Calculations on tetragonal V₂Co₄PtGeSi₄ in I4mm (at 7.5 GPa) with DFT-PBEsol yield a magnetic moment per atom of 0.00 Bohr magnetons per atom.
With PBE+U, we obtain for monoclinic BaMn₃O₆ in C2/m a largest on-site spin moment of 3.890 μB.
Calculations on rhombohedral Tl₂MnTe₃O₁₂ in R-3m with DFT-r2SCAN yield an electron DOS mass m_de of 2.4 mₑ, an effective density of states in the conduction band at 300 K of 9.5e+19 per cm³, an energy offset of the next same-spin conduction band of 0.52 eV, an effective mass (holes) of 4.7 mₑ, an effective hole mass for density of states calculations of 7.8 mₑ and an effective density of states in the valence band at 300 K of 5.5e+20 per cm³.
With DFT-PBEsol, we obtain for rhombohedral Ge₃SnO₆ in R-3 a lowest ω_opt(Γ) (< 0 if imaginary) of 44.74 cm-1.
Calculations on rhombohedral Cs₂Ca(SeO₃)₂ in R-3m with DFT-r2SCAN yield a modulus of the calcium nuclear quadrupole coupling e²Qq/h of 0.515 MHz, a Ca NQR frequency ν_NQR (highest line) of 0.110 MHz, a zz component of the Se electric-field-gradient tensor in its principal axis system of -33.4 ×10²¹ V/m², a Se-site field-gradient asymmetry parameter of 0.00, a zz component of the O electric-field-gradient tensor in its principal axis system of 13.5 ×10²¹ V/m² and an O-site field-gradient asymmetry parameter of 0.06.
With DFT-HSE06, we obtain for monoclinic K₂SrCdNiS₄ in Cm a magnetic moment per atom of 0.22 Bohr magnetons per atom.
With DFT-r2SCAN, we obtain for the (111) surface of Ba2CaMoO6 in Fm-3m (ending in half a plane of Ca over Ba, from the bulk band edges) a surface electron affinity of 0.82 eV.
Calculations on Nb4Mn6NiBe in P-3m1 with DFT-r2SCAN yield an E_f of -0.08 eV atom⁻¹.
Calculations on monolayer Sb2Te3 on Mo(110) with r²SCAN+rVV10 with HSE06 band edges (remark: the sheet didn't stay whole; this method failed a lab check: a barrier's change between two contacts, against spectra) yield an n-type Schottky barrier height of -0.343 eV and a p-type Schottky barrier height of 1.08 eV.
With r²SCAN+U, we obtain for monoclinic YCo₃O₆ in C2/m a valence-band separation E_v1 − E_v2 of 0.13 eV.
Calculations on monoclinic SrCO₃ in P2₁/m with MACE-MPA-0 (machine-learned potential) yield a K_0 of 60 GPa. When SrCO3 (strontianite (aragonite type), Pnma) is measured, the bulk modulus is 59 GPa (single crystal, 298 K, adiabatic, from single-crystal stiffnesses, Brillouin spectroscopy).
With DFT-r2SCAN, we obtain for amorphous Zr71Au19Cu10 (remark: a learned potential made the glass) a harmonic vibrational heat capacity per unit mass at 500 K of 0.227 J/g·K and a harmonic vibrational heat capacity per unit mass at 600 K of 0.228 J/g·K.
With DFT-HSE06, we obtain for a Cl atom occupying an O lattice site in monoclinic InNbO₄ in C2/m (lattice site 4i, frac. coords [0.13, 0, 0.99]) an E(0/+) - E_VBM of 3.78 eV and an E_CBM - E(0/+) of 1.27 eV.
With DFT-r2SCAN, we obtain for Pd6Zn5 in I4/mmm a mass density of 10.40 g/cm³, an E_compound − E_competing phases of 0 meV per atom, a crystal binding energy relative to isolated atoms of 3.47 eV atom⁻¹ and a total density of states (TDOS) at E_F of 0.23 per eV per atom.
With DFT-r2SCAN, we obtain for triclinic MgGaAlTe₂Se₂ in P1 a powder d_eff of 31.1 pm/V, a d_max for E(2ω) ∥ E(ω) of 57.2 pm/V and a Miller coefficient of 0.205 pm/V.
Calculations on beta-Ga₂Se₃ in Cc with DFT-r2SCAN (remark: signs depend on the cell's orientation) yield a linear EO (Pockels) coefficient r33 of -8.10 pm/V, a linear EO (Pockels) coefficient r21 of -3.86 pm/V, a linear EO (Pockels) coefficient r62 of -3.74 pm/V, a linear EO (Pockels) coefficient r23 of 3.61 pm/V, a linear EO (Pockels) coefficient r11 of 3.12 pm/V and a linear EO (Pockels) coefficient r42 of 2.91 pm/V.
Calculations on holes in orthorhombic CaCrO₄ in Cmcm with r²SCAN + spin-orbit coupling yield a Seebeck coefficient at 600 K and a carrier concentration of 1e+18 cm⁻³ of 769 uV/K, a Seebeck coefficient at 600 K and a carrier concentration of 1e+19 cm⁻³ of 571 uV/K, a Seebeck coefficient at 600 K and a carrier concentration of 1e+20 cm⁻³ of 373 uV/K and a Seebeck coefficient at 600 K and a carrier concentration of 1e+21 cm⁻³ of 179 uV/K.
With r²SCAN shifted to the HSE06 gap, we obtain for SrCa2AsN in P4/mmm a calculated absorption onset relative to the band gap of 0.07 eV, a photon energy hν at the 10 per micron onset of direct absorption of 2.48 eV, a direct-transition absorption coefficient α(589 nm) of 4.2 per μm and a photovoltaic efficiency limit of a 0.5 μm film from direct optical transitions of 28.2 %.
Calculations on rhombohedral HgMnBr₄ in R-3m with r²SCAN+U+rVV10 yield a μ_0M of 0.34 T.
Calculations on monoclinic AuIn₈Sn₂ in C2/m with DFT-r2SCAN yield an Au 5d contribution to N(E_F) in states per eV per Au atom of 0.073, an In 5s contribution to N(E_F) in states per eV per In atom of 0.13, an In 5p contribution to N(E_F) in states per eV per In atom of 0.31, a Sn 5s contribution to N(E_F) in states per eV per Sn atom of 0.084 and a Sn 5p contribution to N(E_F) in states per eV per Sn atom of 0.37.
Calculations on tetragonal Ag₂PbSiO₄ in I-4 (at 4 GPa) with DFT-r2SCAN yield an atomic volume of 13.9 Å3/atom.
With r²SCAN+U, we obtain for rhombohedral Fe₂GaVO₆ in R3 a magnetic moment per atom of 0.80 Bohr magnetons per atom.
With PBEsol+DMFT, we obtain for orthorhombic FeMnNi₃ in Imm2 a maximum PM-phase persistent d-shell moment of 3.006 μB and a maximum instantaneous local moment of a d shell of 3.305 μB.
With DFT-r2SCAN, we obtain for Mn5Si in Amm2 a bulk resistivity times mean free path along the axis where the product is largest of 23.5 ×10⁻¹⁶ Ω m² and a transport spin polarisation of -5 %.
With DFT-PBEsol, we obtain for tetragonal LaCo₂BGe in I4mm a near-Fermi-level density of states (DOS, window half-width ≈ 0.4 eV) of 0.594 states/eV per atom.
With r²SCAN+rVV10, we obtain for monoclinic Rb₂AgAcBr₆ in P2₁/c a zz component of the Ac electric-field-gradient tensor in its principal axis system of 3.42 ×10²¹ V/m² and an Ac-site field-gradient asymmetry parameter of 0.14.
Calculations on L12 Pt3In in Pm-3m with DFT-PBEsol yield an E_f of -0.37 eV atom⁻¹.
Calculations on Rb2SnCl6 in P-3m1 with DFT-HSE06 yield a calculated minimum direct band gap of 3.905 eV. Experiment gives Rb2SnCl6 (Fm-3m) an optical gap of 4.42 eV (powder, diffuse reflectance).
With DFT-r2SCAN, we obtain for orthorhombic Mg₂Au₅Zn in Pbam a modulus of the zinc nuclear quadrupole coupling e²Qq/h of 7.60 MHz and a Zn NQR frequency ν_NQR (highest line) of 2.13 MHz.
Calculations on monoclinic La₂PdRhO₆ in C2/m with r²SCAN shifted to the HSE06 gap yield a calculated absorption onset relative to the band gap of 0.08 eV, a photon energy hν at the 10 per micron onset of direct absorption of 1.91 eV, a direct-transition absorption coefficient α(589 nm) of 19 per μm and a photovoltaic efficiency limit of a 0.5 μm film from direct optical transitions of 25.6 %.
Calculations on orthorhombic ZrGe in Cmcm (spin-orbit: if heavy) with r²SCAN with the coupling to phonons yield a Sommerfeld constant from r2SCAN with any spin-orbit coupling correction included of 1.66 mJ/(mol K²).
With r²SCAN+rVV10, we obtain for PtTiF7 in C2/c a mass density of 5.14 g/cm³, an E_compound − E_competing phases of 42 meV per atom and a crystal binding energy relative to isolated atoms of 4.51 eV atom⁻¹.